{"formula": "Hg2SnSe4", "sg": "I-42m", "xc": "r²SCAN+rVV10", "atomic volume [Å³ per atom]": 28.9, "experiment": "Hg2SnSe4 (I-4): volume 27.55 Å³/atom (diffraction)"}
{"formula": "CsBe4As3", "sg": "P4/mmm, #123", "xc": "DFT-PBEsol", "atomic volume [Å³ per atom]": 18.3}
{"formula": "Rb2NaInF6", "sg": "I4/m, #87", "xc": "SevenNet-l3i5 (machine-learned potential)", "atomic volume [Å³ per atom]": 17.4}
{"formula": "ZnIn8Bi2", "sg": "Immm, #71", "xc": "DFT-r2SCAN", "atomic volume [Å³ per atom]": 27.4}